* Sb2Te3 (Cm): r2SCAN+D3(BJ) highest Γ-point phonon frequency of the simulation cell 176.2 cm^-1
* MgPd3Al2 (P4/mmm): r²SCAN DOS at the Fermi level 0.32 per eV per atom
* WSn2 (I4/mcm): r²SCAN DOS within ~0.2 eV of E_F 0.432 states/eV per atom, Drude plasma energy ħω_p averaged over directions 3.326 eV, intraband plasma frequency ω_p (E ∥ ab) 3.489 eV, directionally averaged resistivity–mean free path product 23.21 10⁻¹⁶ Ω m², ρλ perpendicular to the c-axis 21.92 10⁻¹⁶ Ω m²
* ordered AlAs0.5P0.5 (I-42d), (110) slab, terminated by Al2AsP over Al2AsP: r²SCAN calculated electronic band gap of the surface 1.46 eV
* RuAl (P213): PBEsol resistivity ρ at 300 K 49 uOhm cm [measured: RuAl (Pm-3m): resistivity = 14.3 μΩ cm (polycrystal, 300 K, van der Pauw)]
* LaFe2P2 (I4/mmm), at 6 GPa: r²SCAN lowest optical phonon frequency at Γ (imaginary shown as negative) 138.5 cm^-1
* HfAs2 (I4/mcm): r²SCAN minimum As–As interatomic distance 2.40 Å, d_NN(Hf–As) 2.81 Å
* BaGeAs2 (I-42d): r2SCAN+rVV10 and r2SCAN maximum thickness-shear-mode (TSM) coupling coefficient k² 6.2 %, maximum e_31,f 0.86 C/m², maximum piezoelectric energy-harvesting figure of merit (FOM) 4.7 GPa
* ordered Ba0.5Sr0.5As (P-62m): r2SCAN+rVV10 modulus of rigidity 20.1 GPa, Young's modulus 51.7 GPa, Poisson ratio 0.29, volumetric mass density 4.68 g/cm³, hydrostatic bulk modulus 40.4 GPa, elastic anisotropy (universal index) 0.08
* Pnnm NiSb2(110) on I-42d CuAlTe2(110): r2SCAN+rVV10 shortest interatomic distance across the interface 2.40 Å, interfacial dipole 0.131 eV
* V4Cr (R-3m), -2% [0001] uniaxial strain: BEEF-vdW calculated band gap 0.0 eV
* YAlWO6 (P-31c): r²SCAN bulk modulus 171 GPa